DFT results

* YCo2As2 [I4/mmm]: PBE calculated band gap 0.00 eV
* orthorhombic AuLiO2 [Pmmm, #47]: HSE06 calculated band gap 2.29 eV
* LaAuGe [P63mc]: revPBE calculated band gap 0.00 eV
* cubic ordered In0.75Ga0.25P [P-43m, #215]: HSEsol calculated band gap 1.61 eV; vs observed: In0.75Ga0.25P (P63mc): band gap = 1.6 eV (nanostructure, 10 K, photoluminescence assigned to band-to-band emission)
* CsCl-type CsF [Pm-3m]: r2SCAN+rVV10 calculated band gap 6.72 eV; vs observed: CsF (Fm-3m): band gap = 10.0 eV
* monoclinic Y2O4 [C2/m, #12]: HSE06 calculated band gap 3.77 eV
* cubic In2ZnO4 [Fd-3m, #227], cell parameters taken from ZnGa2O4: HSE06@PBE calculated band gap 4.03 eV
* Ba3Hg10In [Immm]: r2SCAN+rVV10 calculated band gap 0.00 eV
* rhombohedral SnCaN2 [R-3m, #166]: DD-r2SCANH with spin-orbit coupling calculated band gap 3.22 eV; vs observed: band gap = 2.3 eV (UV-vis diffuse reflectance)
* Sc3NbFe2Si4 [Cm]: r2SCAN calculated band gap 0.00 eV
* monoclinic PTeO4F [Cc, #9]: DD-r2SCANH with spin-orbit coupling calculated band gap 7.83 eV
* cubic BaF2 [Fm-3m, #225], pressurized to 4 GPa: PBEsol calculated band gap 7.05 eV; vs observed: BaF2 (cubic fluorite, Fm-3m) at ambient pressure: band gap = 11.0 eV
* chalcopyrite GaCuS2: HSEsol calculated band gap 2.20 eV; vs observed: band gap = 2.43 eV (chalcopyrite, 300 K)
* Li2PbO3 [C2/c]: HSE06 calculated band gap 2.29 eV
* orthorhombic CuYBaTe3 [Cmcm, #63]: HSE06 calculated band gap 1.23 eV
* rhombohedral BiSbSe2S [R3m, #160]: HSE06 calculated band gap 0.55 eV